When Ca5 Ga4 Zn1 (No. 123) is calculated with DFT (r2SCAN), the worst-axis ρ0λ is 14.9 ×10⁻¹⁶ Ω m². We ran DFT (r2SCAN) on Be1 Mg1 O2 (No. 33) and found that its O rms displacement from equilibrium along a, ⟨u_a²⟩^(1/2), at 298 K is 0.071 Å, its square root of the b-axis mean-square displacement of O at 298 K is 0.068 Å and its u_rms,∥c(O, 298 K) is 0.071 Å. When electrons in SrPt3Al2 (P6/mmm) is calculated with HSE06 + spin-orbit coupling, the 300 K Seebeck coefficient when doped to 1e+18 carriers per cubic centimeter is 2 μV/K, the 300 K Seebeck coefficient when doped to 1e+19 carriers per cubic centimeter is 2 μV/K, the 300 K Seebeck coefficient when doped to 1e+20 carriers per cubic centimeter is 1 μV/K and the 300 K Seebeck coefficient when doped to 1e+21 carriers per cubic centimeter is -5 μV/K. We ran DFT (r2SCAN) on Ca2 Pd1 Rh4 Sb3 (No. 115) and found that its spectral reflectance R(λ) at 450 nm is 49 %, its spectral reflectance R(λ) at 550 nm is 52 %, its spectral reflectance R(λ) at 633 nm is 55 % and its spectral reflectance R(λ) at 650 nm is 56 %. When B4 Bi1 Mn3 O12 (No. 5) (at 300 K) is calculated with r2SCAN+U, the κL is 4.2 W/mK, the lattice thermal conductivity without isotope scattering is 4.2 W/mK, the lattice thermal conductivity of a polycrystal with 100 nm grains is 3.3 W/mK, the thermal diffusivity of the lattice is 1.6 mm²/s, the volumetric specific heat at constant volume is 2.58 MJ/(m³ K) and the heat-capacity-weighted anharmonic phonon linewidth as a percentage of frequency is 1.8. We ran r2SCAN+D3(BJ)-ATM on Ga1 O3 Y1 (No. 54) (remark: without LO-TO splitting) and found that its top zone-centre optical mode is 751 1/cm. We ran DFT (r2SCAN) on Ag1 In1 Mg1 Zr1 (No. 47) and found that its average Bader charge of Mg is 1.48 e, its average Bader charge of Zr is 1.13 e, its average Bader charge of Ag is -1.36 e and its average Bader charge of In is -1.25 e. When C5 Hf1 Zr4 (No. 139) is calculated with PBEsol + spin-orbit coupling, the maximum phonon energy is 83 meV. We ran perturbation theory (r2SCAN) on Li2 Se3 Sn1 (No. 9) and found that its electronic contribution to the dielectric constant as entered in AMSET is 5.1. We ran r2SCAN+SOC on a (010) slab of Ge1 Mo1 Zr1 (No. 62) (7.1 Å film) and found that its calculated band gap is 0.00 eV. We ran r2SCAN with HSE06 band edges on a Co dopant on a Zn site in Ag1 O4 V1 Zn1 (No. 82) (remark: further charges may be stable) and found that its PL FWHM (300 K, electron capture, initial charge +1) is 0.50 eV. We ran DFT (r2SCAN) on O25 Ta9 V1 (No. 82) and found that its dω/dP of the highest-frequency phonon is 7.6 cm-1/GPa, its Grueneisen coefficient of the highest-lying vibrational mode is 1.36 and its bulk modulus is 185 GPa. We ran r2SCAN with HSE06 band edges on a S dopant on an O site in Ge3 O4 (No. 135) (site 8g at 0.33 0.83 0.25, in the growth that favours it most) (remark: further charges may be stable) and found that its formation energy in the 0 charge state with the Fermi level at the valence band maximum is 1.38 eV and its formation energy in the -2 charge state with the Fermi level at the valence band maximum is 7.06 eV. We ran DFT (r2SCAN) on Ga5 In1 La12 (No. 71) and found that its volume is 32.4 Å3/atom. When Al4 As1 Sb3 (No. 115) is calculated with DFT (PBEsol), the lowest zone-centre optic mode frequency (negative when imaginary) is 55.20 1/cm. We ran DFT (r2SCAN) on Ca3 Sb4 Y2 (No. 14) and found that its ρ is 4.81 g cm⁻³. We ran DFT (r2SCAN) on Pd1 Rh2 Sn3 Y3 (No. 189) and found that its spectral reflectance R(λ) at 450 nm is 43 %, its spectral reflectance R(λ) at 550 nm is 50 %, its spectral reflectance R(λ) at 633 nm is 53 % and its spectral reflectance R(λ) at 650 nm is 53 %. When SrIrPdSi2 (I-4m2) is calculated with DFT (r2SCAN), the average Bader charge of Sr is 1.39 e, the average Bader charge of Ir is -1.46 e, the average Bader charge of Pd is -0.71 e and the average Bader charge of Si is 0.40 e. We ran DFT (r2SCAN) on Ag2 Co1 Y5 (No. 55) and found that its average Bader charge of Y is 1.36 e, its average Bader charge of Co is -2.55 e and its average Bader charge of Ag is -2.13 e. When P63/mmc Re(10-10) on Cmc21 Al4CO4(010) is calculated with r2SCAN+rVV10 with HSE06 band edges (remark: this method failed a lab check: a barrier's change between two metals on one substrate), the n-type SBH is 1.70 eV and the p-type SBH is 3.50 eV. We ran r2SCAN+D4 on LiAlS2 (R-3m) (remark: without LO-TO splitting) and found that its top zone-centre optical mode is 620 1/cm. When Ag1 Cr2 Se4 (No. 227) is calculated with DFT (r2SCAN), the square root of the per-axis mean-square displacement (MSD) of Ag at 0 K is 0.044 Å, the square root of the per-axis mean-square displacement (MSD) of Cr at 0 K is 0.045 Å and the square root of the per-axis mean-square displacement (MSD) of Se at 0 K is 0.042 Å. We ran DFT (r2SCAN) on LaMgZn11 (C2/m) and found that its ε2 at 0.5 eV excluding the intraband (Drude) term is 71, its ε2 at 0.75 eV excluding the intraband (Drude) term is 58, its ε2 at 1 eV excluding the intraband (Drude) term is 49, its ε2 at 1.25 eV excluding the intraband (Drude) term is 47, its ε2 at 1.5 eV excluding the intraband (Drude) term is 50 and its ε2 at 2 eV excluding the intraband (Drude) term is 38. We ran hybrid DFT (HSE06) on filled β-cristobalite-type CsTaN2 (No. 227) and found that its calculated smallest direct band-gap energy Eg,dir is 3.15 eV, its calculated electronic band gap Eg with SOC included is 3.07 eV and its calculated SOC-corrected minimum direct gap is 3.07 eV. Experiment gives it a band gap of 2.2 eV (powder, diffuse reflectance).